First-principles data

Fe-Co-Ni compound FeCo2Ni9 (#123) | r2SCAN + SOC | magnetic polarization J (spin only) 1.25 T
potassium copper vanadium chloride KCuVCl5 (#15) | r2SCAN + SOC | magnetic polarization J (spin only) 0.12 T
manganese cobalt germanide MnCoGe (#189) | r2SCAN + SOC | magnetic polarization J (spin only) 1.39 T; vs experiment: MnCoGe (orthorhombic TiNiSi-type, Pnma): saturation moment per atom 1.287 μB (literature measurement)
chromium hafnium nitride CrHfN2 (#141) | r2SCAN + SOC | magnetic polarization J (spin only) 0.80 T
Sc-Ti-Au compound Sc5TiAu6 (#71) | r2SCAN + SOC | magnetic polarization J (spin only) 0.11 T
manganese iron germanide MnFe5Ge3 (#162) | r2SCAN + SOC | magnetic polarization J (spin only) 1.17 T
V-Mo-Fe compound V5MoFe4 (#123) | r2SCAN + SOC | magnetic polarization J (spin only) 0.26 T
Fe-Pt compound FePt2 (#63) | r2SCAN + SOC | magnetic polarization J (spin only) 1.06 T
yttrium cobalt germanide YCo5Ge3 (#63) | r2SCAN + SOC | magnetic polarization J (spin only) 0.56 T
Ca-Ni-Cu compound Ca3Ni7Cu2 (#166) | r2SCAN + SOC | magnetic polarization J (spin only) 0.10 T
Mn-Fe compound MnFe3 (#223) | r2SCAN + SOC | magnetic polarization J (spin only) 1.14 T